DFT results

r²SCAN shifted to the HSE06 gap gives CaZnHf2N4 (No. 63) a calculated absorption threshold measured from the band-gap energy of 0.56 eV, a threshold energy for direct absorption of 10 per micrometer of 3.00 eV, an absorption coefficient at 589 nm from direct transitions of 0.69 per μm and an ideal solar conversion efficiency of a 0.5 micron thick PV cell without phonon-assisted absorption of 14.9 %. r²SCAN predicts that Y2BeO4 (No. 62) (evaluated at temperature T = 300 K) has a median mean free path Λ of thermal energy carriers of 24 nm, a median group velocity of heat-carrying phonons of 3.1 km/s and a median τ of heat-carrying phonons of 6.0 ps. r²SCAN predicts that KBaHg6 (No. 38) has a shear modulus G of 4 GPa and an elastic modulus (E) of 12 GPa. r²SCAN predicts that YIn3S6 (No. 11) has a static εr of 20.1. dielectric-dependent PBE0 gives a-Ga0.6Al0.4O1.5 on a 3C-SiC substrate (remark: a learned potential made the glass; this method failed its lab check) a calculated band gap of the dielectric of 5.384 eV. HSE predicts that neutral S_As (site 1 of 2) in Sc6As3PS2 (No. 12) (supercell size: 36 atoms) has a density of states within about 0.4 eV of the Fermi energy of 0.266 states/eV per atom. r²SCAN gives scandium(III) selenite (No. 176) a shear modulus G of 12.6 GPa, an elastic modulus (E) of 31.4 GPa, a transverse contraction ratio of 0.24, a crystallographic density Dx of 3.51 g/cm³, a bulk modulus (K) of 18.4 GPa and an elastic anisotropy index Aᵁ of 2.3. an estimate of Ce³⁺'s light (r²SCAN+U ΔSCF and a learned potential's force constants) predicts that BaSrSF2 (P3m1) has an estimated Ce³⁺ Stokes shift of 0.29 eV and a predicted full width at half maximum of each of the two Ce³⁺ emission sub-bands at 300 K of 211 meV. HSE gives Zr2Nb3CrN6 (No. 156) (spins antiparallel between neighbouring (10-10) planes) a calculated band gap of 0.00 eV. r²SCAN gives YCuAl3 (No. 107) a CIE L* of 81, an a* (CIELAB colour) of 0.00, a yellowness (b*) of 1 and a CIELAB chroma C* of 1. HSE predicts that neutral Cd_Al in Cd4Al6O12S (No. 217) (46-atom cell, μi = μi(pure element)) (remark: doubtful: it includes the strain energy of another functional's geometry) has a formation energy of 8.95 eV. HSE predicts that the (100) surface of cubic perovskite CsHgF3 (Pm-3m) (ending in CsF over HgF2, from the bulk band edges) has a surface ionization potential of 6.11 eV. r²SCAN+rVV10 gives magnesium telluride (No. 176) an electron DOS mass mde of 0.27 m_e, an effective conduction band density of states (300 K) of 3.6e+18 cm^-3, an E_CB2 − E_CB1 of 0.05 eV, an effective mass of holes of 1.3 m_e, a DOS effective mass m*_DOS (holes) of 1.8 m_e and a Nv at 300 K of 6e+19 cm^-3. r²SCAN predicts that YbIn2 (No. 194) has a free-carrier plasma frequency of 2.42 eV, an rms band velocity at the Fermi level of 4.51 ×10⁵ m/s, a ρλ of 40.2 ×10⁻¹⁶ Ω m², a minimum plasma frequency of 1.74 eV, a maximum Drude plasma frequency of 2.70 eV and a ρλ along the most favorable axis of 33.4 ×10⁻¹⁶ Ω m². HSE gives C18H28F6O6Zn (No. 2) a calculated direct band gap of 4.37 eV and a calculated band gap with SOC of 4.37 eV. r²SCAN predicts that Ba2GeSe4 (Ama2) (-0.8% biaxial strain in the (001) plane) has a volume per atom of 32.6 A^3/atom. In the lab, unstrained Ba2GeSe4 (P21/m) shows a volume of 30.72 Å³/atom (diffraction).